First-principles data

compound, symmetry, system, functional, remark, result, experiment
Li4BaAs2, R-3m, -, RS-DDH, -, calculated energy gap 1.2 eV, -
Ba8Pd3Cu, R-3m, "substitutional Li on the Pd site, sublattice concentration 1/6", r²SCAN, -, DOS within ~0.4 eV of EF 0.862 states/eV per atom, -
Ba6RhPdAu, P-31c, -, r²SCAN, -, ħω_p 1.92 eV; root mean square (RMS) electron velocity on the Fermi surface 3.18 ×10⁵ m/s; bulk resistivity × electron mean free path 46.5 ×10⁻¹⁶ Ω m²; minimum plasma frequency 1.86 eV; maximum Drude plasma frequency 1.94 eV; electrical resistivity times electron mean free path (ρ·λ) for transport along the best axis 46.3 ×10⁻¹⁶ Ω m², -
Rb2CuVS4, Fddd, -, r²SCAN, -, cell volume per atom 27 Å³ per atom, "volume 26.55 Å³/atom (293 K, diffraction)"
Ca3Ag8, Im-3m, -, r²SCAN, -, Re(ε) at 633 nm -13; imaginary dielectric function ε2(633 nm) 7.6, -
CuPtSbS3, P212121, -, r²SCAN, -, calculated minimum direct energy gap 0.82 eV; calculated fundamental gap including spin–orbit effects 0.69 eV, -
Y2MgPd5Zn2, P4/mbm, -, r²SCAN, -, absorption cross section per unit volume of a small sphere in water from 400 to 700 nm 25 μm²/μm³; absorption cross section per unit volume of a small sphere in water from 700 to 1350 nm 4.3 μm²/μm³, -
BaRuZn2Ga, P4/mmm, "(110) face, half a plane of Zn termination above BaRuGa", r²SCAN, -, displacement of surface zinc atoms away from the middle of the slab -0.51 Å, -
Fm-3m Au(111) on top of P63mc CdBr2(0001) [4H polytype], -, -, r2SCAN+rVV10, this method failed a lab check: work of separation, work of separation 0.373 J/m2, -
La3Cu2Sn2, Immm, -, r²SCAN, -, stiffness coefficient c44 25.3 GPa; stiffness coefficient c55 14.2 GPa; stiffness coefficient c66 45.7 GPa, -
Be6BCl3F12, R-3m, -, r²SCAN, -, density ρ 1.88 g/cc; E_compound − E_competing phases 13 meV atom⁻¹; cohesive energy of the solid 5.03 eV per atom, -
potassium pentadecaphosphide (KP15), P-1, -, r2SCAN+rVV10, -, closest P–P contact distance 2.14 Å; first-neighbor distance r(K–P) 3.30 Å, -
PtPd3, I4/mmm, -, HSE, -, DOS within ~0.2 eV of EF 1.395 states/eV per atom; mean carrier speed at the Fermi energy 3.356 10⁵ m/s, -
ThRe4P2, Cmmm, -, r²SCAN, -, (ρλ)_max (worst transport axis) 65.6 ×10⁻¹⁶ Ω m², -
MgAl2Se4, I-42m, at 600 K, r2SCAN+rVV10, -, phonon thermal conductivity 5.8 W/m·K; lattice thermal conductivity κ_pure of isotopically pure material 5.9 W/m·K; κL at 100 nm grain size 4.0 W/m·K; lattice component of thermal diffusivity 3.6 mm²/s; heat capacity at constant volume (Cv) 1.62 MJ/(m³ K); heat-capacity-weighted anharmonic phonon linewidth as a percentage of frequency 1.8, -
LiNi3(PO4)2, P-1, -, r2SCAN+U, -, max. atomic moment 1.71 Bohr magnetons; saturation magnetic polarisation Js 0.00 T; energy gain of the FM state over the most stable alternative spin configuration -3.3 meV per magnetic atom, -